Within HSE06, orthorhombic perovskite magnesium metagermanate is found to have a volume of 9 Å³/atom. When MgGeO3 (C2/c) is measured, the volume is 10.88 Å³/atom (293 K, diffraction).